First-principles data

trigonal La1 O3 Y1 in P3m1, no. 156, pressurized to 3 GPa | PBEsol | volume: 14.3 Å³/atom
orthorhombic Ba1 Ge1 in Cmcm, no. 63 | PET-OMAD-S (machine-learned potential) | volume: 31.9 Å³/atom; vs lab value: volume = 32.45 Å³/atom (diffraction)
orthorhombic Li1 N1 Se1 Zr1 in Pmmn, no. 59 | r2SCAN+rVV10 | volume: 17.1 Å³/atom
NaCl-type LaAs | r²SCAN | volume: 29.8 Å³/atom; vs lab value: volume = 28.72 Å³/atom (diffraction)
zinc-blende InSb | LAK | volume: 37.6 Å³/atom; vs lab value: volume = 34.12 Å³/atom (diffraction)
β-K2SO4-type Cs₂SeO₄ | r²SCAN | volume: 21.8 Å³/atom; vs lab value: volume = 21.71 Å³/atom (diffraction)
tetragonal Cu1 O1 P1 Th1 in P4/nmm, no. 129 | HSE06 | volume: 15.7 Å³/atom
hexagonal As1 Cs1 Sb4 V3 in P6/mmm, no. 191 | r²SCAN | volume: 27.0 Å³/atom
tetragonal Co2 Pt8 Si1 in P4/mmm, no. 123 | r²SCAN | volume: 14.8 Å³/atom
hexagonal ordered Ta₀.₅Nb₀.₅C in P-6m2, no. 187 | PBEsol | volume: 11.3 Å³/atom
orthorhombic F12 Mg4 Na3 Rb1 in Cmcm, no. 63 | r²SCAN | volume: 11.9 Å³/atom
cubic Co1 V3 in Pm-3n, no. 223 | MACE-MPA-0 (machine-learned potential) | volume: 12.4 Å³/atom
tetragonal Ge1 Sb1 Ti1 in P4/nmm, no. 129 | r2SCAN+rVV10 | volume: 18.6 Å³/atom; vs lab value: volume = 18.76 Å³/atom (295 K, diffraction)
tetragonal ordered In₀.₅Al₀.₅Sb in I-42d, no. 122 | r²SCAN | volume: 32.1 Å³/atom
antifluorite Mg₂Ge in Fm-3m, no. 225 | SCAN | volume: 21.4 Å³/atom
Ti₂CdC MAX phase | r2SCAN+rVV10 | volume: 14.8 Å³/atom
scheelite-type NaLaMo₂O₈ in I-4, no. 82 | r²SCAN | volume: 13.8 Å³/atom
YCoAl4 in Pmma | r²SCAN | volume: 16.8 Å³/atom
EuGe2-type CaSi2 in P-3m1 | WC | volume: 21.1 Å³/atom; vs lab value: volume = 22.25 Å³/atom (diffraction)
scheelite-type RbTcO₄ in I4₁/a, no. 88 | r²SCAN | volume: 18.7 Å³/atom; vs lab value: volume = 18.70 Å³/atom (diffraction)
rhombohedral Au7 Cs4 Sn2 in R-3m, no. 166 | r²SCAN | volume: 31.6 Å³/atom; vs lab value: volume = 30.41 Å³/atom (diffraction)
tetragonal Li3 Pb1 Pd4 in P4/mmm, no. 123 | PBEsol | volume: 14.4 Å³/atom
orthorhombic Ga3 Mg2 Pd1 in Cmcm, no. 63 | r²SCAN | volume: 16.9 Å³/atom
tetragonal K2 Mn1 S2 in P4₂/mcm, no. 132 | r²SCAN | volume: 26.6 Å³/atom; vs lab value: K2 Mn1 S2 (Ibam): volume = 27.06 Å³/atom (diffraction)